According to PET-MAD-S 1.6 (machine-learned potential), LiAsF6 (Fm-3m) (remark: without LO-TO splitting) has a highest optical phonon frequency at Γ of 691 1/cm. Experimentally, LiAsF6 (R-3) has a highest zone-centre phonon of 712 cm⁻¹ (powder, infrared absorption).

At the DFT (LDA) level, Ga2TaNbO8 (Cmmm, No. 65) (remark: doubtful: it includes the strain energy of another functional's geometry) shows a ΔEf of -2.72 eV atom⁻¹.

At the DFT-r2SCAN level, BPSe4 (I-4, No. 82) shows a bulk elastic modulus of 32 GPa.

At the r2SCAN+U level, Ba2LaFeO6 (Fm-3m) (remark: without LO-TO splitting) shows a highest optical phonon frequency at Γ of 675 1/cm.

At the r2SCAN+rVV10 with HSE06 band edges level, a substitutional iron impurity at the strontium site in Sr4As2O (I4/mmm, No. 139) (site 4c at 0 0.5 0, in the growth that favours it most) shows a formation energy at the VBM for charge state +1 of 1.14 eV, a formation energy at the VBM for charge state 0 of 1.51 eV, a formation energy at the VBM for charge state -1 of 3.21 eV and a formation energy at the VBM for charge state -2 of 5.69 eV.

According to DFT-HSE06, Ca substituting for W in triclinic CuWO4 (P-1) (1 in 4) (remark: not the ground state) has an a of 4.825 Å, a cell length b of 5.105 Å, a unit-cell parameter c of 6.209 Å, a doped-site bond distance d_avg, averaged over the 6 nearest neighbours of 2.298 Å and a ΔV/V (per-atom volumes) of 6.580 %.

According to HSE06 + spin-orbit coupling, AlAs0.375P0.625/In0.5Al0.5P on GaAs(001) has a conduction band step from AlAs0.375P0.625 to In0.5Al0.5P of 0.290 eV, a valence band step from In0.5Al0.5P to AlAs0.375P0.625 of 0.014 eV, a theoretical band gap Eg of AlAs0.375P0.625 of 1.895 eV and a theoretical band gap Eg of In0.5Al0.5P of 2.199 eV.

According to DFT-HSE06, a disordered solid solution of Cu2HgGe0.4Sn0.6S4 (I-42m, No. 121) has a theoretical bowing parameter b of the energy gap of 0.04 eV.

According to HSE06 + spin-orbit coupling, Si0.875Sn0.125/Si0.15625Ge0.84375 on Si0.25Ge0.75(001) has a conduction band step from Si0.875Sn0.125 to Si0.15625Ge0.84375 of 0.477 eV, a valence band step from Si0.15625Ge0.84375 to Si0.875Sn0.125 of -0.346 eV, a theoretical band gap Eg of Si0.875Sn0.125 of 0.768 eV and a theoretical band gap Eg of Si0.15625Ge0.84375 of 0.899 eV.

At the r2SCAN shifted to the HSE06 gap level, Cs2KErF6 (I4/m) (remark: 4f levels left out) shows a direct-transition absorption onset at α = 1 × 10⁴ cm⁻¹ of 8.89 eV, a theoretical absorption onset energy minus bandgap of 0.09 eV, a direct-transition absorption onset at α = 10 × 10⁴ cm⁻¹ of 9.79 eV, a direct absorption coefficient at 589 nm of 0.00 per μm and an ideal solar conversion efficiency of a 0.5 micron thick PV cell without phonon-assisted absorption of 0.0 %.

According to DFT-r2SCAN, K4SnO3 (Pbca, No. 61) has an electron mass parallel to the b-axis of 0.79 m_e, an electron effective mass me* along the a direction of 0.99 m_e and a me* along c of 5.5 m_e.

At the r2SCAN+rVV10 level, Fe6CoNi (R-3m) shows a mean density of states in a window of roughly ±0.4 eV centred on EF of 0.460 states/eV per atom, a spin polarisation near the Fermi level of -38.50 % and a maximum spin magnetic moment on a single atom of 2.978 μB.

According to r2SCAN+rVV10, K3Ce3SnSe8 (R-3m, No. 166) has a DOS at EF with SOC of 0.80 per eV per atom.

According to HSE06 + spin-orbit coupling, hole transport in Na2Cd3(P2O7)2 (P-1, No. 2) (remark: The holes are so heavy that they may hop rather than move in bands, which the calculation assumes) has a maximum S²σ/τ at 300 K of 5.8 ×10¹⁰ W/(m K² s), a maximum S²σ/τ at 600 K of 7.1 ×10¹⁰ W/(m K² s) and a maximum S²σ/τ at 900 K of 7.8 ×10¹⁰ W/(m K² s).

According to DFT-r2SCAN, MnFe2Pt (I4/mmm, No. 139) has a density of states at the Fermi energy of 0.62 per eV per atom.

According to r2SCAN+U+rVV10, In2CrF5 (C2/m, No. 12) has a hole effective mass at 22° from the c* axis of 0.59 m_e, a hole effective mass along a direction 3° from [10−1] of 2.3 m_e and a hole effective mass along b of 4.9 m_e.

At the DFT-HSE06 level, Cs2LiLa(BO3)2 (Pbcm, No. 57) shows a theoretical lowest direct bandgap of 6.09 eV and a theoretical SOC-corrected band gap of 6.10 eV.

According to DFT-PBEsol, Li2BaGeSTeSe2 (Cm, No. 8) has a hole conductivity effective mass (directional harmonic mean) of 0.673 m_e.

At the DFT-r2SCAN level, a random alloy of Mn0.5Sc0.5IrSi (Pnma) shows a site-averaged size of the atomic-sphere spin moment on manganese of 3.94 μB.

According to DFT-r2SCAN, KSr9Ti6V4N20 (P1, No. 1) has a bulk elastic modulus of 127 GPa.

According to r2SCAN+rVV10 with HSE06 band edges, Zn on Mg's site in MgZnSe2 (P-4m2) (in the growth that favours it most) has a formation energy at the VBM for charge state +2 of 0.53 eV, a formation energy at the VBM for charge state +1 of 0.30 eV and a formation energy at the VBM for charge state 0 of -0.04 eV.

According to r2SCAN+rVV10 shifted to the HSE06 gap, Pb5SnBr12 (C2/m, No. 12) has a refractive index extrapolated to infinite wavelength of 2.21, an optical permittivity ε_opt of 4.88, a real part of the complex refractive index at 589 nm of 2.32, a birefringence in the long-wavelength limit of 0.083, a birefringence at 589 nm of 0.093 and a constringence of 14.

At the r2SCAN+DMFT at 600 K with a fixed double counting, paramagnetic, with an assumed rate for phonons level, Tb2Fe17C (C2/m, No. 12) shows a DMFT resistivity at 600 K of 100 μΩ-cm.

According to r2SCAN+rVV10 with HSE06 band edges, I41/a CaMoO4(101) on Pnnm OsAs2(001) has a valence band step from OsAs2 to CaMoO4 of -3.36 eV and a conduction band step from OsAs2 to CaMoO4 of 0.20 eV.

According to DFT-HSE06, NaClF2 (P63/mmc, No. 194) has a theoretical smallest direct gap of 4.219 eV.

According to DFT-r2SCAN, Zr6NiRu5 (Immm) has a second-order elastic constant C11 of 279 GPa, a second-order elastic constant C12 of 114 GPa, a second-order elastic constant C13 of 146 GPa, a second-order elastic constant C22 of 316 GPa, a second-order elastic constant C23 of 114 GPa and a second-order elastic constant C33 of 280 GPa.

At the DFT-r2SCAN level, ZrCuInGa (Pmmm, No. 47) shows a plasma energy of 4.79 eV, a square root of the mean-square Fermi velocity of 7.13 ×10⁵ m/s, a ρ0λ product of 16.3 ×10⁻¹⁶ Ω m², a lowest plasma frequency ωp of 3.95 eV, a largest principal plasma frequency of 5.23 eV and a product of resistivity and electron mean free path along the most favourable axis of 14.0 ×10⁻¹⁶ Ω m².

At the DFT-r2SCAN level, LiBi3O4I2 (Amm2, No. 38) shows an electron effective mass for density of states calculations of 0.90 m_e, an effective conduction band density of states (300 K) of 2.1e+19 cm⁻³, an energy difference between the first and second conduction bands of 0.08 eV, a mh* of 0.92 m_e, a hole density-of-states effective mass of 2.4 m_e and an effective density of states in the valence band at 300 K of 9.1e+19 cm⁻³.

At the DFT-r2SCAN level, Co2TaGa (P63/mmc) shows a Bader volume averaged over Co sites of 13.2 Å³, a Bader volume averaged over Ta sites of 14.2 Å³ and a Bader volume averaged over Ga sites of 13.4 Å³.

According to v2-sregTM, RhPt3(1 1 1) (Pm-3m, No. 221) (9.0 Å film) has an electron work function of 5.62 eV.

At the r2SCAN+rVV10 level, Ge5AsTe4 (I4/mmm, No. 139) shows a 4s-projected local density of states at the Fermi level per eV per germanium atom of 0.15, a 4p-projected local density of states at the Fermi level per eV per germanium atom of 0.16, a 4s-projected local density of states at the Fermi level per eV per arsenic atom of 0.022, a 4p-projected local density of states at the Fermi level per eV per arsenic atom of 0.76, a 5s-projected local density of states at the Fermi level per eV per tellurium atom of 0.020 and a 5p-projected local density of states at the Fermi level per eV per tellurium atom of 0.39.

At the a Pourbaix diagram (r2SCAN+rVV10, with tabulated energies of ions and oxides) level, InSb2Te4 (R-3m, No. 166) (pH: 7) shows a ΔG_pbx (pH 7, 1.23 V) of 3.90 eV atom⁻¹, an atomic fraction lost to dissolution or gas evolution at pH 7 and 1.23 V (excluding O and H) of 79 % and a volume ratio of oxygen-containing solid products to the parent phase at pH 7 and 1.23 V of 0.2.